formula	symmetry	case	functional	remark	result	experimental value
PbZnS2	P-4m2	-	GW (G0W0@PBEsol)	-	calculated band gap 1.24 eV	-
IrSiP	Pmn2$_{1}$, orthorhombic	-	r2SCAN meta-GGA	-	net spin moment 0.00 Bohr magnetons per atom	-
Na$_{3}$TbCd$_{2}$Pb$_{2}$	Fmm2, orthorhombic	-	a learned potential, quasi-harmonic to first order, on a structure that the potential relaxed and DFT didn't	-	direction-averaged linear CTE at 300 K (MLIP) 24.9 ×10⁻⁶ K⁻¹; average Grüneisen parameter at 300 K from a machine-learning potential 1.66; α$_{V}$ K$_{T}$ (300 K, ML potential) 2.61 MPa/K; linear thermal expansion coefficient along the a axis at 300 K from a machine-learning potential 26.2 ×10⁻⁶ K⁻¹; linear thermal expansion coefficient along the b axis at 300 K from a machine-learned potential 28.7 ×10⁻⁶ K⁻¹; α$_{c}$ (300 K, MLIP) 19.8 ×10⁻⁶ K⁻¹	-
Tl$_{3}$NbS$_{4}$	I$\bar{4}$3m, cubic	-	r2SCAN meta-GGA	-	net spin moment 0.00 Bohr magnetons per atom	-
NiPt	P-6m2	-	r2SCAN meta-GGA	doubtful: it includes the strain energy of another functional's geometry	formation energy from the elements -0.03 eV atom⁻¹	NiPt (P4/mmm): formation enthalpy -19 kJ/mol (298 K, calorimetry)
Ti<sub>2</sub>N<sub>2</sub>ClBr	No. 25	two-dimensional structure, layer count 1	PBE+D3(BJ)	-	cleavage energy E$_{cl}$ 0.28 J/m^2	-
Sr2ClF3	Pn-3m	-	HSE06@PBE	-	calculated band gap 7.65 eV	-
SiP3	Im-3m	-	DFT (PBEsol)	-	mean atomic volume 14.6 A^3/atom	-
K$_{3}$MoF$_{6}$	Fm$\bar{3}$m, cubic	-	r2SCAN+U	-	mean atomic volume 18.4 A^3/atom	-
BaTiSe$_{3}$	Cmc2$_{1}$, orthorhombic	-	r2SCAN+rVV10	-	mean atomic volume 25.8 A^3/atom	-
Fe$_{5}$Si$_{3}$O$_{12}$	R$\bar{3}$c, rhombohedral	-	r2SCAN+U	-	bulk elastic modulus 163 GPa	-
Sc$_{5}$Pt$_{9}$Si$_{7}$	P$\bar{6}$, hexagonal	wavelength: 633, thickness: 10	r2SCAN meta-GGA	-	smallest principal plasma frequency ħω_p 1.08 eV; middle principal plasma frequency normalised by the highest 0.60; spectral reflectance at 633 nm 52 %; plasmonic quality factor −ε$_{1}$/ε$_{2}$ at 633 nm 0.00; L* 77; red–green coordinate a* 0.00	-
RbAgSe	Pnma, orthorhombic	-	r2SCAN+rVV10	-	formation energy from the elements -0.74 eV atom⁻¹	-
TlMo3Se3	P63/m	-	r2SCAN meta-GGA	-	net spin moment 0.00 Bohr magnetons per atom	-
HgBe$_{14}$S$_{15}$	I$\bar{4}$, tetragonal	-	r2SCAN meta-GGA	-	net spin moment 0.00 Bohr magnetons per atom	-
sphalerite-type CdTe	-	+1.5% biaxial (001) strain at constant perpendicular cell length	DFT (PBEsol)	-	harmonic average of the effective mass of holes over crystal directions 0.123 m₀; strain energy per atom 3.557 meV per atom; direction-averaged in-plane stress σ$_{ip}$ (positive for tension) 1.241 GPa	unstrained CdTe (F-43m): hole mass 0.63 m_e